Computed values

C15 SrIr2 / PBEsol (remark: without LO-TO splitting) / highest-frequency Γ mode without LO–TO splitting 197 cm-1
fluorite-type CoSi2 / PBE (remark: without LO-TO splitting) / highest-frequency Γ mode without LO–TO splitting 330 cm-1
LiLuO2 in I4_1/amd, #141 / PBEsol (remark: without LO-TO splitting) / highest-frequency Γ mode without LO–TO splitting 516 cm-1
CuIn5S4Se4 in Cmm2, #35 / PET-OMat-S+D3(BJ) (machine-learned potential) (remark: without LO-TO splitting) / highest-frequency Γ mode without LO–TO splitting 335 cm-1
SrCa2PN in Cc, #9 / r2SCAN (remark: without LO-TO splitting) / highest-frequency Γ mode without LO–TO splitting 450 cm-1
Cu3Au-type HfRh3 / PBEsol (remark: without LO-TO splitting) / highest-frequency Γ mode without LO–TO splitting 210 cm-1
AuGa2 in Fm-3m, at 5 GPa / r2SCAN (remark: without LO-TO splitting) / highest-frequency Γ mode without LO–TO splitting 167 cm-1
WAlN2 in P3m1 / PET-OMAD-S (machine-learned potential) (remark: without LO-TO splitting) / highest-frequency Γ mode without LO–TO splitting 844 cm-1
GaAl2NAs2 in I-4m2, #119 / PET-OMAD-S (machine-learned potential) (remark: without LO-TO splitting) / highest-frequency Γ mode without LO–TO splitting 459 cm-1
WVGe2Si2 in P4/mmm / PBEsol (remark: without LO-TO splitting) / highest-frequency Γ mode without LO–TO splitting 388 cm-1
double perovskite Cs2NaInF6 / r²SCAN+rVV10 (remark: without LO-TO splitting) / highest-frequency Γ mode without LO–TO splitting 487 cm-1
AlSb in F-43m / PET-OMAD-S (machine-learned potential) (remark: without LO-TO splitting) / highest-frequency Γ mode without LO–TO splitting 309 cm-1; vs expt.: highest zone-centre phonon = 319 cm⁻¹ (infrared reststrahlen reflectivity)
BiGaN2 in P-4m2, #115 / PET-MAD-S 1.6 (machine-learned potential) (remark: without LO-TO splitting) / highest-frequency Γ mode without LO–TO splitting 535 cm-1
AgMo3 in P4/mmm, #123 / PBE (remark: without LO-TO splitting) / highest-frequency Γ mode without LO–TO splitting 249 cm-1
ordered Hg0.5Zn0.5Se in R3m, #160 / PBE (remark: without LO-TO splitting) / highest-frequency Γ mode without LO–TO splitting 197 cm-1
Li2MgTiO4 in C2, #5 / r2SCAN (remark: without LO-TO splitting) / highest-frequency Γ mode without LO–TO splitting 588 cm-1
monoclinic K2SnBr6 / r²SCAN+rVV10 (remark: without LO-TO splitting) / highest-frequency Γ mode without LO–TO splitting 219 cm-1
double perovskite Ba2CdWO6 in Fm-3m, #225 / PBEsol (remark: without LO-TO splitting) / highest-frequency Γ mode without LO–TO splitting 840 cm-1; vs expt.: highest zone-centre phonon = 845 cm⁻¹ (powder, Raman)
WO3 in Cmcm / r2SCAN (remark: without LO-TO splitting) / highest-frequency Γ mode without LO–TO splitting 1008 cm-1
Pb2CdS2Se in P-3m1, #164 / PET-OMAD-S (machine-learned potential) (remark: without LO-TO splitting) / highest-frequency Γ mode without LO–TO splitting 225 cm-1
GaAl2Sb3 in I-4m2, #119 / PBEsol (remark: without LO-TO splitting) / highest-frequency Γ mode without LO–TO splitting 334 cm-1
zircon-type ScAsO4 in I4_1/amd, #141 / PBEsol (remark: without LO-TO splitting) / highest-frequency Γ mode without LO–TO splitting 884 cm-1
delafossite AgInO2, +3.6% biaxial strain in the (0001) plane / PBEsol (remark: without LO-TO splitting) / highest-frequency Γ mode without LO–TO splitting 584 cm-1; vs expt.: unstrained AgInO2 (3-layer polytype, R-3m): highest zone-centre phonon = 614 cm⁻¹ (powder, Raman)
wurtzite AlAs in P63mc / PET-OMAD-S (machine-learned potential) (remark: without LO-TO splitting) / highest-frequency Γ mode without LO–TO splitting 355 cm-1; vs expt.: AlAs (zinc blende, F-43m): highest zone-centre phonon = 363 cm⁻¹ (Raman)